Simulation summary

SrCa$_{3}$Hg$_{2}$Ge$_{2}$ [No. 115]
functional: hybrid DFT (HSE06)
formation energy: -0.59 eV/atom

film of P4/mmm titanium aluminide (110) on Ia$\bar{3}$d YAG(100)
functional: r2SCAN+rVV10
remark: this method failed a lab check: work of separation
ideal work of separation: 1.37 J/m^2

CrGa$_{2}$ [No. 123]
functional: DFT (r2SCAN)
second-order elastic constant C$_{11}$: 191 GPa
second-order elastic constant C$_{12}$: -17.4 GPa
second-order elastic constant C$_{13}$: 41.1 GPa
second-order elastic constant C$_{33}$: 149 GPa
second-order elastic constant C$_{44}$: 73.6 GPa
second-order elastic constant C$_{66}$: 15.8 GPa

A15 Mo$_{3}$Al
functional: SCAN
a-axis lattice constant: 4.933 Å
measured: a = 4.95 Å (A15)

Sn2P2S6 [P-31m], no spin
functional: r2SCAN+rVV10
atomic volume: 25.6 Å³ per atom
measured: Sn2P2S6 (P21/c): volume 22.66 Å³/atom (diffraction)

Sr$_{2}$PdCu$_{3}$Ga$_{4}$ [No. 115]
functional: DFT (r2SCAN)
strontium 4d density of states at the Fermi energy per eV per strontium atom: 0.53
palladium 4d density of states at the Fermi energy per eV per palladium atom: 0.25
copper 3d density of states at the Fermi energy per eV per copper atom: 0.12
gallium 4s density of states at the Fermi energy per eV per gallium atom: 0.051
gallium 4p density of states at the Fermi energy per eV per gallium atom: 0.64

VMo$_{4}$Si$_{10}$ [No. 139]
functional: SevenNet-0 (machine-learned potential)
elastic tensor component C$_{44}$: 52.68 GPa
ν$_{VRH}$: 0.365

film of Pm$\bar{3}$m MgPd(100) on R$\bar{3}$ zinc silicate (11$\bar{2}$0)
functional: r2SCAN+rVV10 with HSE06 band edges
remark: this method failed a lab check: a barrier's change between two metals on one substrate
Schottky barrier height for electrons: 1.04 eV
Schottky barrier height for holes: 3.82 eV